First-principles data

rVV10 run on rhombohedral Al4C3 in R-3m finished: theoretical band gap = 1.46 eV [experimental value: band gap 2.0 eV (approximate value)]
HSE06 run on Cs2Mn3S4 in Ibam finished: theoretical band gap = 3.41 eV
SOGGA run on Au3Ag4 in Immm, uniaxial [010] strain of +3.6%, laterally clamped finished: theoretical band gap = 0.00 eV
HSE06 run on BaGa2O4 in Cc finished: theoretical band gap = 4.68 eV
r2SCAN run on Ra2SrRuO6 in Fm-3m finished: theoretical band gap = 0.00 eV
HSE06+D3 run on HgSiSb2 in I-42d finished: theoretical band gap = 0.44 eV
HSE06 run on Bi2Te3 in Fmm2 finished: theoretical band gap = 0.79 eV [experimental value: Bi2Te3 (tetradymite-type, R-3m): band gap 0.13 eV (300 K)]
HSE06 run on C4H8CdCl2N8 in P2_1/c finished: theoretical band gap = 5.26 eV
DD-r2SCANH with spin-orbit coupling run on CsRb2LuNb2O8 in P-3m1 finished: theoretical band gap = 7.74 eV
HSE06 run on NaAgP2O6 in C2/c finished: theoretical band gap = 4.61 eV
PBEsol+DMFT run on Co3NiPt4 in P1 finished: theoretical band gap = 0.00 eV
GW (G0W0@r2SCAN) run on Ca3Ga4O9 in Cmm2 finished: theoretical band gap = 5.35 eV
HSE06 run on Mg2CdP2 in P3m1 finished: theoretical band gap = 1.42 eV
r2SCAN run on CrMnB3 in Cmcm finished: theoretical band gap = 0.00 eV
r2SCAN+rVV10 run on rhombohedral Fe2(SO4)3 finished: theoretical band gap = 2.05 eV
HSE06 run on Cu2ZnSnSe2S2 in Pmn2_1 finished: theoretical band gap = 0.89 eV
evGW@r2SCAN run on PtTeF2 in P2_1/m finished: theoretical band gap = 2.13 eV
HSE06 run on CrCoP2 in Pmn2_1 finished: theoretical band gap = 0.00 eV
HSE06 run on TiCrRhAl in F-43m finished: theoretical band gap = 0.00 eV
r2SCAN+rVV10 run on SiSe2 in I-42d finished: theoretical band gap = 2.74 eV [experimental value: SiSe2 (phase not stated): band gap 2.4 eV]
r2SCAN run on CaLa2S4 in I-42d finished: theoretical band gap = 2.54 eV [experimental value: CaLa2S4 (Th3P4 type, I-43d): band gap 2.7 eV (powder)]
rSCAN run on NaLiCdSnS3Se in P1 finished: theoretical band gap = 1.83 eV
PBEsol+DMFT run on Ru2PtNiN in P4/mmm, at 10 gigapascals finished: theoretical band gap = 0.00 eV
HSE06 run on Ba2MgMoO6 in Fm-3m finished: theoretical band gap = 3.47 eV [experimental value: band gap 2.7 eV (powder, diffuse reflectance)]
HISS run on TiHfTaSe6 in P3m1 finished: theoretical band gap = 0.00 eV
HSE06 run on Sr2NpSe4 in Pbam finished: theoretical band gap = 2.20 eV
r2SCAN+rVV10 run on hcp Mg in P6_3/mmc finished: theoretical band gap = 0.00 eV [experimental value: band gap 0 eV (hex, a metal, no gap)]
HSE06 run on FrPtH2 in Cmcm finished: theoretical band gap = 0.00 eV
HSE06 run on CoMn2Se4 in C2/m finished: theoretical band gap = 0.00 eV
r2SCAN run on Sc12Ni5In in Immm finished: theoretical band gap = 0.00 eV
HSE06 run on Ba4O3F2 in C2/m finished: theoretical band gap = 4.21 eV
MGGAC run on Sc3InS6 in R3 finished: theoretical band gap = 2.24 eV